- LiClO4(H2O)3 (P63mc, 30 atoms per cell, X-ray diffraction): unit cell volume (experimental) 281.4 Å³, or 9.38 Å³ per atom
- Cs3Zr7BCl20 (R-3c, hexagonal axes, 186 atoms per cell, diffraction): unit cell volume (experimental) 4890 Å³, or 26.29 Å³ per atom
- Ba2ZnWO6 (Fm-3m, Z = 4, diffraction): unit cell volume (experimental) 535 Å³, or 13.37 Å³ per atom
- TiBe2 (MgCu2 type (C15), Fd-3m, Z = 8): unit cell volume (experimental) 267.1 Å³, or 11.13 Å³ per atom
- Rh2P (Fm-3m, 12 atoms per cell): unit cell volume (experimental) 167.8 Å³, or 13.99 Å³ per atom
- TiCl3 (P63/mcm, 8 atoms per cell, powder): unit cell volume (experimental) 198.1 Å³, or 24.77 Å³ per atom
- Na3AlP2 (Ibam, 24 atoms per cell, diffraction): unit cell volume (experimental) 543.1 Å³, or 22.63 Å³ per atom
- Fe3Si (gupeiite, Fm-3m, 16 atoms per cell): unit cell volume (experimental) 182.3 Å³, or 11.39 Å³ per atom